First-principles data

crystal  symmetry  method  result  lab value
FeAl  P4/mmm  r2SCAN  hull distance 45 meV per atom; atomisation energy per atom 4.33 eV per atom; density of states at the Fermi level 0.50 per eV per atom; unrenormalized Sommerfeld coefficient γ_0 2.36 mJ/(mol K²); ρ 5.45 g/cm³  FeAl (Pm-3m): density = 5.6 g/cm³
AgPt2Zr2  P4/mbm  r2SCAN  hull distance 93 meV per atom; atomisation energy per atom 5.99 eV per atom; density of states at the Fermi level 0.70 per eV per atom; unrenormalized Sommerfeld coefficient γ_0 8.30 mJ/(mol K²); ρ 11.87 g/cm³; formation energy with SOC -0.863 eV per atom  -
SrAu2Sn2  P4/nmm  r2SCAN  hull distance 0.0 meV per atom; atomisation energy per atom 3.62 eV per atom; density of states at the Fermi level 0.36 per eV per atom; unrenormalized Sommerfeld coefficient γ_0 4.25 mJ/(mol K²); ρ 9.48 g/cm³; formation energy with SOC -0.595 eV per atom  -
FeSi-type BeAu  -  r2SCAN  hull distance 0.0 meV per atom; atomisation energy per atom 3.74 eV per atom; density of states at the Fermi level 0.27 per eV per atom; unrenormalized Sommerfeld coefficient γ_0 1.26 mJ/(mol K²); ρ 13.29 g/cm³; formation energy with SOC -0.167 eV per atom  Sommerfeld coefficient = 1.85 mJ/(mol K²) (at a low temperature, from the heat capacity, on a polycrystal)
Al3Ga2Zn2  P-1  r2SCAN  hull distance 93 meV per atom; atomisation energy per atom 2.68 eV per atom; density of states at the Fermi level 0.34 per eV per atom; unrenormalized Sommerfeld coefficient γ_0 5.60 mJ/(mol K²); ρ 4.89 g/cm³  -
CaHfSb  P4/nmm  r2SCAN+rVV10  hull distance 75 meV per atom; atomisation energy per atom 4.70 eV per atom; density of states at the Fermi level 0.29 per eV per atom; unrenormalized Sommerfeld coefficient γ_0 2.04 mJ/(mol K²); ρ 7.29 g/cm³; formation energy with SOC -0.801 eV per atom  -
TiInS2  R-3m  r2SCAN  hull distance 19 meV per atom; atomisation energy per atom 4.43 eV per atom; density of states at the Fermi level 0.53 per eV per atom; unrenormalized Sommerfeld coefficient γ_0 4.96 mJ/(mol K²); ρ 4.41 g/cm³  -
Pt3PdNi6  P21/m  r2SCAN  hull distance 49 meV per atom; atomisation energy per atom 4.95 eV per atom; density of states at the Fermi level 0.90 per eV per atom; unrenormalized Sommerfeld coefficient γ_0 21.2 mJ/(mol K²); ρ 13.65 g/cm³; formation energy with SOC -0.039 eV per atom  -
DyCoSi  Pnma  r2SCAN  hull distance 42 meV per atom; density of states at the Fermi level 0.65 per eV per atom; unrenormalized Sommerfeld coefficient γ_0 4.56 mJ/(mol K²); ρ 8.37 g/cm³; net magnetic moment excluding 4f moments 0.00 μB per formula unit  -
Ir2Nb2Y  I4/mmm  r2SCAN  hull distance 69 meV per atom; atomisation energy per atom 6.89 eV per atom; density of states at the Fermi level 0.64 per eV per atom; unrenormalized Sommerfeld coefficient γ_0 7.60 mJ/(mol K²); ρ 10.7 g/cm³; formation energy with SOC -0.652 eV per atom  -
Sn3Rh2NiMg3  P-62m  r2SCAN  hull distance 46 meV per atom; atomisation energy per atom 3.77 eV per atom; density of states at the Fermi level 0.37 per eV per atom; unrenormalized Sommerfeld coefficient γ_0 7.83 mJ/(mol K²); ρ 7.29 g/cm³; formation energy with SOC -0.388 eV per atom  -
NiBa2  P42/mnm  r2SCAN  hull distance 100 meV per atom; atomisation energy per atom 2.82 eV per atom; density of states at the Fermi level 0.39 per eV per atom; unrenormalized Sommerfeld coefficient γ_0 2.76 mJ/(mol K²); ρ 4.45 g/cm³  -